First-principles data

r²SCAN gives monoclinic Ge<sub>7</sub>Si<sub>9</sub> (Pm) (at 600 kelvin) a lattice thermal conductivity (a) of 13 W/(m K), a lattice thermal conductivity (b) of 22 W/(m K) and a lattice thermal conductivity (c) of 15 W/(m K).
HSE06 gives monoclinic MgAgNa<sub>3</sub>TeO<sub>6</sub> (C2) a computed band gap of 2.46 eV.
Measurements on GaN (P63mc) find a band gap of 3.4 eV (wurtzite, at Γ). QSGW with the vertex predicts that wurtzite gallium nitride (P6<sub>3</sub>mc) (single point on the r2SCAN geometry) has a computed band gap of 3.89 eV.
r2SCAN+U gives KCr(CO3)(PO4) (P21) a volume of 13.0 Å³ per atom.
PBEsol gives trigonal Ni<sub>4</sub>BC (P-3m1) (superlattice period 2 + 2) a density of states within about 0.4 eV of the Fermi level of 0.476 states/eV per atom.
r2SCAN+rVV10 with HSE06 band edges gives a cubic LaPt<sub>2</sub>(100)/orthorhombic PdS<sub>2</sub>(001) Schottky contact (remark: this method failed a lab check: a barrier's change between two metals on one substrate) an electron barrier of 0.32 eV and a hole barrier of 0.59 eV.
r²SCAN gives hexagonal Pd<sub>4</sub>LaCaGe<sub>2</sub> (P-6m2) an elastic constant (C11) of 160 GPa, an elastic constant (C12) of 83.7 GPa, an elastic constant (C13) of 48.4 GPa, an elastic constant (C33) of 85.3 GPa and an elastic constant (C44) of 22.7 GPa.
r²SCAN gives Nb5AlSb2 (I4/mcm) a shear modulus of 94.3 GPa, a Young's modulus of 239 GPa, a Poisson ratio of 0.27, a density of 8.30 g/cm³, a hydrostatic bulk modulus of 171 GPa and a universal anisotropy index of 0.05.
r2SCAN+SOC predicts that orthorhombic GaCu<sub>4</sub>Lu (Cmmm) has a formation energy of -0.30 eV per atom.
r²SCAN predicts that cubic ZnRhRuGe (F-43m) has an absorption of a small sphere in water (400 to 700 nm) of 16 μm²/μm³ and an absorption of a small sphere in water (700 to 1350 nm) of 9.2 μm²/μm³.
r²SCAN gives rhombohedral SnGa<sub>2</sub>MgO<sub>6</sub> (R3) an elastic constant (C11) of 346 GPa, an elastic constant (C12) of 155 GPa, an elastic constant (C13) of 109 GPa, an elastic constant (C33) of 308 GPa, an elastic constant (C44) of 79.4 GPa and an elastic constant (C14) of 17.8 GPa.
r²SCAN gives Al2Se3 (Cc) (remark: signs depend on the cell's orientation) a piezoelectric stress coefficient (e11) of 0.13 C/m², a piezoelectric stress coefficient (e12) of 0.06 C/m², a piezoelectric stress coefficient (e13) of -0.01 C/m², a piezoelectric stress coefficient (e15) of 0.07 C/m², a piezoelectric stress coefficient (e24) of 0.10 C/m² and a piezoelectric stress coefficient (e26) of 0.02 C/m².
r2SCAN+SOC gives electrons as charge carriers in tetragonal AlInAg<sub>2</sub>Se<sub>4</sub> (I-4) a Seebeck coefficient at 600 K (doping 1e+18 per cm³) of -327 μV/K, a Seebeck coefficient at 600 K (doping 1e+19 per cm³) of -150 μV/K and a Seebeck coefficient at 600 K (doping 1e+20 per cm³) of -48 μV/K.
r²SCAN gives rhombohedral AlSc<sub>2</sub>B<sub>2</sub>N<sub>5</sub> (R3m) (pressure: 1.5 GPa) a lattice constant a of 2.795 Å, a lattice constant c of 49.08 Å, a density of 3.129 g/cm³, a mean distance to the nearest neighbour of 1.851 Å and a mean distance from the Al site to its 3 nearest neighbours of 1.901 Å.
r²SCAN gives monoclinic Mg<sub>2</sub>TeO<sub>5</sub> (C2/c) a highest polar longitudinal frequency of 842 cm-1.
r²SCAN predicts that tetragonal Rh<sub>9</sub>FeSc<sub>2</sub> (P4/mmm) has a field gradient Vzz (Sc) of 0.00 ×10²¹ V/m², a field gradient Vzz (Fe) of 0.26 ×10²¹ V/m² and a field gradient's asymmetry (Fe) of 0.00.
r2SCAN+D3(BJ)-ATM predicts that HgSn3SbAs (P21/m) has a volume of 26.5 Å³ per atom.
r²SCAN predicts that the (-311) surface of monoclinic Lu<sub>7</sub>Y<sub>8</sub>CoO<sub>32</sub> (Cm) has a surface energy of 1.05 J/m².
r2SCAN+SOC predicts that LaMnRuAs2 (I-4m2) has a magnetic anisotropy constant of 0.49 MJ/m³ and a magnetic anisotropy energy of 0.30 meV per magnetic atom.
DD-RSH-CAM gives Co on Hg's site in Hg2(AsO4)F (C2/c) a transition level above valence band (+1/0) of 2.03 eV and a transition level below conduction band (+1/0) of 1.72 eV.
r2SCAN+U gives triclinic LiMnO<sub>5</sub>As (P-1) (at 600 kelvin) a lattice thermal conductivity of 3.5 W/(m K), an isotopically pure lattice thermal conductivity of 3.5 W/(m K), a lattice thermal conductivity in 100 nm grains of 3.1 W/(m K), a lattice thermal diffusivity of 0.97 mm²/s, an isochoric heat capacity of 3.61 MJ/(m³ K) and a heat capacity weighted anharmonic linewidth percent of frequency of 6.5.
r2SCAN+U predicts that MnV2O6 (P-31m) has a mean electron effective mass of 4.60 electron masses.
In experiments on BiMnO3 (C2/c), the saturation moment per atom is 0.72 μB (monoclinic distorted perovskite, ceramic, 5 K, magnetometry). In experiments on BiMnO3 (monoclinic perovskite, C2), the ordered moment is 3.2 μB (for Mn, 20 K, neutron powder diffraction). r2SCAN+U predicts that BiMnO3 (C2/c) has a largest atomic moment of 3.42 μB, a magnetisation of 0.75 T and a lead of parallel spins over the best other order of 29 meV per magnetic atom.
r²SCAN gives Ba5Si2N6 (P212121) a mean Bader charge (Ba) of 1.36 e, a mean Bader charge (Si) of 3.05 e and a mean Bader charge (N) of -2.15 e.